First-principles data

cobalt titanium tungsten oxide (CoTiWO6) (P-31c, No. 163)
functional: r2SCAN+U
distance to the next valence band of its spin: 0.10 eV

B2 KCl (Pm-3m)
functional: r2SCAN+rVV10
remark: without LO-TO splitting
highest zone-center phonon: 132 cm⁻¹
measured: KCl (Fm-3m): highest zone-centre phonon = 145.4 cm⁻¹

V2Ru3Si (Cmmm)
functional: r²SCAN
bulk modulus: 262 GPa

sodium iron oxide (Na3Fe5O9) (C2/c, No. 15)
functional: r2SCAN+U+rVV10
density: 3.85 g/cm³
energy above competing phases: 30 meV/atom

Al2In2PAsSb2 (Fmm2)
functional: r²SCAN
remark: doubtful
electron effective mass: 0.10 electron masses

Ta-Ru compound Ta2Ru3 (I4/mmm, No. 139)
functional: r²SCAN
net spin moment (with spin-orbit coupling): 0.37 μB per formula unit

C16H10ClN3O2Zn (P21/m, No. 11)
functional: r2SCAN+rVV10
bulk modulus: 26 GPa

HfPd2Au (P4/mmm), (110) surface, 12.1 Å film
functional: HSE06
remark: doubtful: it includes the strain energy of another functional's geometry
surface energy: 1.39 J/m²

BaCeBS4 (P21/m, No. 11)
functional: r2SCAN shifted to the HSE06 gap
refractive index at 589 nm (at 54° from c): 2.22
refractive index at 589 nm (along b): 2.23
refractive index at 589 nm (at 35° from a): 2.27

Mn2RhS6 (C2/m)
functional: r2SCAN+rVV10
mean Bader charge (Mn): 1.32 e
mean Bader charge (Rh): 0.63 e
mean Bader charge (S): -0.54 e

magnesium zinc tin oxide (MgZn2Sn3O6) (Fmm2, No. 42)
functional: GGA-PBEsol
static dielectric constant: 10.6

K3HSe (Pm-3m, No. 221)
functional: HSE06
calculated least direct gap: 3.98 eV
calculated band gap with spin-orbit coupling: 3.87 eV
calculated least direct gap with spin-orbit coupling: 3.87 eV

Ni-Rh-Pt compound Ni14RhPt (Amm2, No. 38)
functional: r²SCAN
volume: 11.2 Å³ per atom

calcium lead telluride (Ca5PbTe6) (C2/m, No. 12)
functional: r2SCAN+rVV10
energy above hull: 11 meV/atom
cohesive energy: 4.11 eV/atom
density: 5.00 g/cm³
formation energy with spin-orbit coupling: -1.651 eV/atom

KBC9N3F5 (P21/c, No. 14)
functional: r²SCAN
quadrupole coupling size (B): 0.612 MHz
highest NQR line (B): 0.306 MHz

KBiGeS4 (P21/c, No. 14)
functional: r2SCAN+rVV10
band centre from the valence band top (filled shells, Ge 4s): -9.79 eV
electrons per atom (filled shells, Ge 4p): 2.2
electrons per atom (filled shells, S 3p): 4.7
band centre from the valence band top (filled shells, S 3p): -1.85 eV